{"compound": "Cu₂RuTe₃", "space_group": "R3̄m, rhombohedral", "method": "r²SCAN+rVV10", "V/N [Å^3/atom]": 20.0}
{"compound": "defect pyrochlore KTO", "method": "r²SCAN", "high-frequency dielectric constant": 4.04, "lowest zone-center optical phonon frequency [cm^-1]": 55, "frequency of the highest optical mode at the Γ point (LO–TO splitting included) [cm^-1]": 881, "average frequency ω_avg of the polar lattice vibrations [cm^-1]": 107, "observed": "KTaO3 (Pm-3m): electronic permittivity = 4.592"}
{"compound": "Cu₂MnRb₂S₄", "space_group": "P4₂/mcm, tetragonal", "method": "r²SCAN with spin–orbit coupling", "magnetocrystalline anisotropy coefficient [MJ/m³]": 0.25, "magnetic anisotropy energy (MAE) [meV per magnetic atom]": 0.31, "spin magnetisation [T]": 0.17}
{"compound": "rutile stannic oxide", "system": "interstitial Sn (Snᵢ)", "method": "HSE06", "remark": "further charges may be stable", "(+/0) charge transition level above the VBM [eV]": 2.82, "(+/0) charge transition level below the CBM [eV]": 0.03}
{"compound": "Ba₂RhSn₂", "space_group": "C2/m, monoclinic", "method": "r²SCAN", "reflectance at a wavelength of 450 nm [%]": 39, "reflectance at a wavelength of 550 nm [%]": 42, "reflectance at a wavelength of 633 nm [%]": 43, "reflectance at a wavelength of 650 nm [%]": 44}
{"compound": "Ba4IrAu", "space_group": "I4/mcm", "method": "r²SCAN", "mean Ba Bader volume [Å^3]": 33.8, "mean Ir Bader volume [Å^3]": 47.2, "mean Au Bader volume [Å^3]": 49.8}
{"compound": "MgZn5Al", "space_group": "Pnma", "method": "r²SCAN", "plasma energy [eV]": 4.98, "Fermi velocity v_F (rms) [×10⁵ m/s]": 7.99, "product of resistivity and mean free path [×10⁻¹⁶ Ω m²]": 17.0, "ħω_p,min [eV]": 4.49, "largest principal plasma frequency [eV]": 5.34, "figure of merit ρλ along the optimal transport axis [×10⁻¹⁶ Ω m²]": 15.3}
{"compound": "ZnMn₂O₄ (zinc manganite)", "space_group": "I4₁/a, tetragonal", "method": "r²SCAN+U and HSE06", "ε_s": 10.8}
{"compound": "CSbSc₄Si", "space_group": "Cmcm, orthorhombic", "method": "r²SCAN", "V/N [Å^3/atom]": 19.9}
{"compound": "Be2PN3", "space_group": "Cmc21", "method": "PBEsol", "heat of formation [eV/atom]": -1.12}
{"compound": "AlGaInSb₃", "space_group": "Imm2, orthorhombic", "method": "LDA", "heat of formation [eV/atom]": -0.14}
{"compound": "ordered W₀.₄Mo₀.₆", "space_group": "I4/mmm, tetragonal", "method": "r²SCAN", "density of states at the Fermi level [per eV per atom]": 0.50}
{"compound": "Al₃CuRh₂", "space_group": "P4/mmm, tetragonal", "method": "r²SCAN", "K_0 [GPa]": 185}
{"compound": "Cs₂MgSn", "space_group": "Cmcm, orthorhombic", "method": "r²SCAN shifted to the HSE06 gap", "calculated excess of the optical onset over the energy gap [eV]": 0.43, "threshold energy for direct absorption of 10 per micrometer [eV]": 1.53, "coefficient of direct absorption for 589 nm light [per μm]": 49, "ideal solar cell efficiency for a 0.5 μm thick absorber with direct absorption only [%]": 19.0}
{"compound": "CdGaSbSe", "space_group": "R3m, rhombohedral", "system": "C-for-Sb substitution (CSb)", "method": "HSE06", "(0/-) charge transition level above the VBM [eV]": 0.03, "(0/-) charge transition level below the CBM [eV]": 0.94}
{"compound": "Au₂BaO₈Sr₄", "space_group": "I4/mmm, tetragonal", "system": "O vacancy (VO), in the growth regime where the defect forms most readily", "method": "r²SCAN with HSE06 band edges", "remark": "further charges may be stable", "defect formation energy at the valence band maximum (q = +2) [eV]": 0.01, "defect formation energy at the valence band maximum (q = +1) [eV]": 0.36, "defect formation energy at the valence band maximum (q = 0) [eV]": 1.73}
{"compound": "MoTaW₂", "space_group": "Imm2, orthorhombic", "method": "HSE06", "V/N [Å^3/atom]": 16.1}
{"compound": "Sb₃Sc₄Se", "space_group": "Cmmm, orthorhombic", "method": "r²SCAN", "rigidity modulus [GPa]": 45.4, "Young's modulus (Y) [GPa]": 113, "Poisson coefficient": 0.24, "D_calc [g/cm³]": 5.35, "bulk modulus (K) [GPa]": 73.3, "elastic anisotropy (universal index)": 0.67}
{"compound": "Au₂Ba₅NPd", "space_group": "Cmc2₁, orthorhombic", "method": "r²SCAN", "mean Bader charge on barium atoms [e]": 1.18, "mean Bader charge on palladium atoms [e]": -1.44, "mean Bader charge on gold atoms [e]": -1.34, "mean Bader charge on nitrogen atoms [e]": -1.79}
{"compound": "Ba₂O₄V", "space_group": "P2₁/c, monoclinic", "method": "r²SCAN+U", "magnetic polarization J [T]": 0.096}
{"compound": "Ba₂NNi₂Sn₂", "space_group": "C2/m, monoclinic", "method": "r²SCAN", "heat of formation [eV/atom]": -0.57}
{"compound": "C14H7F4NO", "space_group": "P-1", "method": "r²SCAN+rVV10 shifted to the HSE06 gap", "threshold energy for direct absorption of 1 per micrometer [eV]": 2.80, "calculated excess of the optical onset over the energy gap [eV]": 0.00, "threshold energy for direct absorption of 10 per micrometer [eV]": 2.80, "coefficient of direct absorption for 589 nm light [per μm]": 0.00, "ideal solar cell efficiency for a 0.5 μm thick absorber with direct absorption only [%]": 5.7}
{"compound": "Sn₄Sr", "space_group": "Cmcm, orthorhombic", "method": "r²SCAN", "plasma energy [eV]": 5.44, "Fermi velocity v_F (rms) [×10⁵ m/s]": 8.21, "product of resistivity and mean free path [×10⁻¹⁶ Ω m²]": 14.8, "ħω_p,min [eV]": 4.85, "largest principal plasma frequency [eV]": 6.20, "figure of merit ρλ along the optimal transport axis [×10⁻¹⁶ Ω m²]": 12.0}
{"compound": "AuGaMg", "space_group": "F4̄3m, cubic", "method": "MS2", "V/N [Å^3/atom]": 19.7, "observed": "AuGaMg (P-62m): volume = 17.62 Å³/atom (296 K, diffraction)"}
{"compound": "a-Fe₆₁Co₂₇B₁₂", "method": "r²SCAN", "remark": "a learned potential made the glass", "harmonic vibrational heat capacity per unit mass at 100 K [J/(g K)]": 0.232, "harmonic vibrational heat capacity per unit mass at 150 K [J/(g K)]": 0.326, "harmonic vibrational heat capacity per unit mass at 200 K [J/(g K)]": 0.379, "harmonic vibrational heat capacity per unit mass at 250 K [J/(g K)]": 0.411, "harmonic vibrational heat capacity per unit mass at 300 K [J/(g K)]": 0.431, "harmonic vibrational heat capacity per unit mass at 400 K [J/(g K)]": 0.454}
{"compound": "Mg8Ag6Sn", "space_group": "R-3", "system": "(0001) surface, 11.2 Å film", "method": "LDA", "work function [eV]": 3.46}
{"compound": "Mn₄O₁₂P₃Rb", "space_group": "Pnnm, orthorhombic", "method": "r²SCAN+U", "maximum sphere-projected spin moment [Bohr magnetons]": 4.23, "mean spin-splitting energy over the uppermost 1 eV of the occupied bands [eV]": 0.002, "average spin splitting in the lowest 1 eV of unoccupied states [eV]": 0.008, "relative energy of the lowest-lying non-altermagnetic spin structure (lowest altermagnet taken as zero) [meV per magnetic atom]": 0.0}
{"compound": "Ce₅LaN₆", "space_group": "C2/m, monoclinic", "method": "r²SCAN", "second-order elastic constant C44 [GPa]": 78.7, "second-order elastic constant C55 [GPa]": 78.9, "second-order elastic constant C66 [GPa]": 76.4, "second-order elastic constant C15 [GPa]": -1.7, "second-order elastic constant C25 [GPa]": 3.0, "second-order elastic constant C35 [GPa]": 1.0}
{"compound": "Au₆InZr", "space_group": "C2/m, monoclinic", "method": "r²SCAN", "main component V_zz of the EFG tensor at Zr [×10²¹ V/m²]": -3.22, "Zr quadrupolar asymmetry parameter η_Q": 0.53, "magnitude of the Zr quadrupole coupling constant [MHz]": 13.7, "highest nuclear quadrupole resonance frequency of zirconium [MHz]": 3.91, "main component V_zz of the EFG tensor at In [×10²¹ V/m²]": 6.31, "In quadrupolar asymmetry parameter η_Q": 0.06}
{"compound": "CaMnO₆Sr₂", "space_group": "Pm, monoclinic", "method": "r²SCAN+U", "net spin moment [Bohr magnetons per atom]": 0.10}
{"compound": "B₂Ru₅Ta₃", "space_group": "P4/mbm, tetragonal", "system": "electrons as charge carriers", "method": "r²SCAN with spin–orbit coupling", "remark": "The undoped crystal's own electrons and holes change the coefficient by 10 μV/K or more up to 10²¹ per cm³ at 300 K, up to 10²¹ at 600 K and up to 10²¹ at 900 K, and the second set's often at heavier doping and lower temperature too. Those values hang on the overlap, and on giving electrons and holes the same relaxation time. r2SCAN can close a real gap. HSE06 gives these bands no gap", "absolute Seebeck coefficient S(T = 900 K) at doping level N = 1e+18 cm⁻³ [uV/K]": -7, "absolute Seebeck coefficient S(T = 900 K) at doping level N = 1e+19 cm⁻³ [uV/K]": -7, "absolute Seebeck coefficient S(T = 900 K) at doping level N = 1e+20 cm⁻³ [uV/K]": -8, "absolute Seebeck coefficient S(T = 900 K) at doping level N = 1e+21 cm⁻³ [uV/K]": -11}
{"compound": "MoNi₃", "space_group": "Pm3̄n, cubic", "method": "PBEsol", "minimum optical phonon frequency ω_min at the Γ point (imaginary modes negative) [cm^-1]": 106.3}